Experimental results

formula & method & unit cell volume [Å³] \\
\hline
PuH2 (Fm-3m, 12 atoms per cell) & experiment & 153.9 \\
Pr21Fe8Bi7C12 (Fm-3m, Z = 4, 293 K, diffraction) & experiment & 4261 \\
Sm2Sn2O7 (pyrochlore, Fd-3m, Z = 8) & experiment & 1160 \\
C8H8BrNO2 (P21, Z = 2, 296 K, diffraction) & experiment & 438.8 \\
GaFe3Te2 (P63/mmc, 12 atoms per cell, single crystal, single-crystal X-ray diffraction) & experiment & 231.6 \\
K2ReCl6 (K2PtCl6 type, Fm-3m, Z = 4) & experiment & 958.9 \\
SrZn13 (NaZn13 type, Fm-3c, Z = 8) & experiment & 1829 \\
Eu5V3S6O7 (Pmmn, 42 atoms per cell, diffraction) & experiment & 641.9 \\
LaB6 (Pm-3m, 7 atoms per cell) & experiment & 71.22 \\
Cu2MnSn (Cu2MnAl type, Fm-3m, 16 atoms per cell, high-temperature phase) & experiment & 235.2 \\
CaBeF4 (zircon type, I41/amd, Z = 4) & experiment & 289 \\
CdCr2O4 (spinel, Fd-3m, Z = 8) & experiment & 635.2 \\